formula; symmetry; method; remark; E_form [eV per atom]; measured
Bi2RhCoHf2; Pm, #6; DFT (r2SCAN); -; -0.5; -
BaFeBr4; I4122; r2SCAN+U+rVV10; -; -1.6; -
barium aluminum niobate (Ba2AlNbO6); Fm-3m, #225; hybrid DFT (HSE06); -; -3.0; -
ordered Ta0.5Nb0.5Mo3; P4/mmm, #123; DFT (r2SCAN); -; -0.1; -
SnMn3C; Pm-3m, #221; DFT (r2SCAN); -; -0.1; -
TlS2Cl4; P1, #1; r2SCAN+rVV10; -; -0.6; -
MoTi4N5; I4/mmm; DFT-PBEsol; -; -1.6; -
W3TiC2Ge2; P3m1; r2SCAN+SOC; -; -0.1; -
Zn3Ga4Al; R-3m; DFT (r2SCAN); -; 0.2; -
RuWB4; P-6m2, #187; DFT (r2SCAN); -; -0.3; -
YAG (Y3Al5O12); Ia-3d; vdW-DF-cx; -; -3.4; formation enthalpy = -7177 kJ/mol (298 K, calorimetry)
AuAgCl6; P312; hybrid DFT (HSE06); doubtful: it includes the strain energy of another functional's geometry; -0.1; -